First-principles data

In the lab, ZnGeP2 (I-42d) shows a thermal conductivity of 35 W/(m K) (in the basal plane, 300 K) and a thermal conductivity of 36 W/(m K) (along c, 300 K). At the r2SCAN meta-GGA level, chalcopyrite ZGP shows an a-axis lattice thermal conductivity at room temperature (r2SCAN, phonon BTE) of 41.46 W m-1 K-1, a lattice thermal cond. κ_latt ∥ b (T = 300 K, r2SCAN, Boltzmann eq.) of 41.46 W m-1 K-1, a lattice thermal conductivity along the c axis at room temperature (BTE, r2SCAN) of 41.46 W m-1 K-1, a Λ50 at room temperature (phonon BTE, r2SCAN) of 502.1 nm, a lattice contribution to the thermal conductivity at room temperature (directional average, single isotope per element, r2SCAN + BTE) of 45.06 W m-1 K-1 and a four-phonon scattering fraction for heat-carrying modes at room temperature from the Boltzmann transport equation with r2SCAN of 8.4 %.

According to r²SCAN+U+rVV10 shifted to the HSE06 gap, CoFeBrCl₄ [C2/m] has a calculated onset energy in excess of the band gap Eg of 0.09 eV, a direct-transition absorption onset at α = 10 × 10⁴ cm⁻¹ of 2.82 eV, an absorption coefficient at 589 nm from direct transitions of 0.00 per μm and an ideal solar cell efficiency for a 0.5 μm thick absorber with direct absorption only of 13.9 %.

According to HSE06+SOC, barium triselenide [P4̄2₁m] has a σa/τ (undoped, 900 K) of 0.00012 ×10¹⁸ per Ω m s and an intrinsic electrical conductivity in the c direction divided by the relaxation time at 900 K of 6.6e-05 ×10¹⁸ per Ω m s.

According to r2SCAN meta-GGA, SrMg₆In₄ [P6̄m2] has a V/N of 25.4 Å3/atom.

At the r2SCAN meta-GGA level, Ra₃In₂O₅Br₂ [I4/mmm] shows an ab-plane effective electron mass of 0.23 m₀ and a me* along c of 0.44 m₀.

At the r2SCAN meta-GGA level, HfZr₅Al₃ [P6₃/mcm] shows an electronic DOS at the Fermi energy of 0.80 per eV per atom.

According to r²SCAN+rVV10, LuVBi₂ [P3m1] has a calculated VBM–CBM gap of 0.00 eV.

At the r²SCAN+rVV10 level, cubic V₃Sb (111) on cubic HgF₂ (111) (remark: this method failed a lab check: work of separation) shows a work of separation (WoS) of 4.26 J m⁻².

At the r²SCAN+SOC level, hole-type charge carriers in lanthanum(III) tungstate [C2/c] (remark: The holes are so heavy that they may hop rather than move in bands, which the calculation assumes) shows a thermopower at 600 K for a doping level of 1e+18 cm⁻³ of 794 uV/K, a thermopower at 600 K for a doping level of 1e+19 cm⁻³ of 595 uV/K, a thermopower at 600 K for a doping level of 1e+20 cm⁻³ of 397 uV/K and a thermopower at 600 K for a doping level of 1e+21 cm⁻³ of 202 uV/K.

At the r²SCAN+rVV10 with HSE06 band edges level, O_{Cl} in TlRe₃Se₄Cl₂ [P1̄] (most favourable growth environment for this defect, position 2i, (x, y, z) = (0.08, 0.92, 0.24)) (remark: further charges may be stable) shows a formation energy in the -1 charge state with the Fermi level at the valence band maximum of 2.12 eV.

At the r2SCAN meta-GGA level, CsDyMo2O8 [P2/c] (remark: 4f levels left out) shows a hydrostatic pressure coefficient of the energy gap of -4.4 meV/GPa, a calculated hydrostatic deformation potential of the gap (dE_g/dlnV) of 0.16 eV and a modulus of hydrostatic compression of 36.3 GPa.

According to DD-RSH-CAM, O vacancy in MgZn7O8 [P3m1] (site 1b at 1/3 2/3 0.88) (remark: further charges may be stable) has an ε(2+/0) − Ev of 2.91 eV and an Ec − ε(2+/0) of 1.46 eV.

At the r²SCAN+rVV10 level, tetragonal MnGa (101) on body-centered cubic W (110), fit 2 shows a work of separation (WoS) of 4.04 J m⁻², a minimum interfacial distance of 2.59 Å and a contact potential difference V_CPD of -0.383 eV.

At the r2SCAN meta-GGA level, Zn₅SeS₄ [I4̄m2] (remark: signs depend on the cell's orientation) shows a SHG coefficient d31 of -11.8 pm/V.

According to r2SCAN meta-GGA, zuktamrurite (iron diphosphide) (T = 300 K) has a lattice heat conductivity of 79 W m-1 K-1, a lattice contribution to thermal conductivity in the isotopically pure limit of 83 W m-1 K-1, a lattice thermal conductivity at a grain size of 100 nm of 44 W m-1 K-1, a lattice heat diffusivity of 30 mm²/s, a volumetric heat capacity at constant volume of 2.64 MJ/(m³ K) and a heat-capacity-weighted mean anharmonic linewidth relative to frequency (%) of 0.17.

According to r2SCAN meta-GGA, Y₂Al₃Si₂ [C2/m] has a Fermi-level DOS projected onto Y 4d orbitals (per eV per Y atom) of 0.44, a Fermi-level DOS projected onto Al 3p orbitals (per eV per Al atom) of 0.16 and a Fermi-level DOS projected onto Si 3p orbitals (per eV per Si atom) of 0.15.

At the HSE06+SOC level, hole-type charge carriers in HgZnSe₂ [Pmn2₁] shows a thermopower at room temperature for a doping level of 1e+18 cm⁻³ of 410 uV/K, a thermopower at room temperature for a doping level of 1e+19 cm⁻³ of 224 uV/K, a thermopower at room temperature for a doping level of 1e+20 cm⁻³ of 90 uV/K and a thermopower at room temperature for a doping level of 1e+21 cm⁻³ of 34 uV/K.

According to r2SCAN meta-GGA, K3TmNb2O8 [P-3m1] has a CBM effective mass of 1.20 m₀.

According to r²SCAN+SOC, Mn2Pd5Ga [Pbam] has a magnetization due to electron spin of 0.92 T.

According to HSE06 hybrid DFT, a (101) slab of Sc₃NiZn₂ [P4/mmm] (slab thickness = 12.3 Å) has a DOS near EF (about ±0.2 eV) of 0.501 states/eV per atom.

According to r2SCAN meta-GGA, Rh₂TiGa [Fm3̄m] has an unscreened plasma energy of the conduction electrons of 3.51 eV, a ħω of the lowest plasmon of 15.53 eV, an opaque-surface solar absorptance α_sol of 52 %, a visible light transmittance of a 10 nm film of 24 % and an interband ε2 averaged over 800–2500 nm of 20.

According to HSE06 hybrid DFT, a (001) slab of chalcopyrite zinc silicon arsenide [I4̄2d] (terminated by half a layer of As over ZnSi, from the bulk band edges) has an E_vac − E_VBM of 5.61 eV.

According to r2SCAN meta-GGA, Y₃Fe [Cmcm] has a Fermi-level DOS projected onto Y 4d orbitals (per eV per Y atom) of 0.69 and a Fermi-level DOS projected onto Fe 3d orbitals (per eV per Fe atom) of 0.28.

At the HSE06 hybrid DFT level, Mg on Al's site next to N on O's site in alpha-Al2O3 [R-3c] shows an ε(0/−) − Ev of 1.92 eV and an Ec − ε(0/−) of 6.18 eV.